[DFT-r2SCAN] magnesium aluminate spinel: temperature derivative of the energy gap at 300 K = -0.71 meV/K, ΔE_g(ZPR) = -801 meV, vibrational correction to the energy gap at 300 K including zero-point motion = -893 meV, band gap shift ΔE_g at 300 K relative to 0 K = -92 meV, directionally averaged high-frequency permittivity = 2.90; vs experiment: electronic permittivity = 2.77 (300 K, infrared reflectance)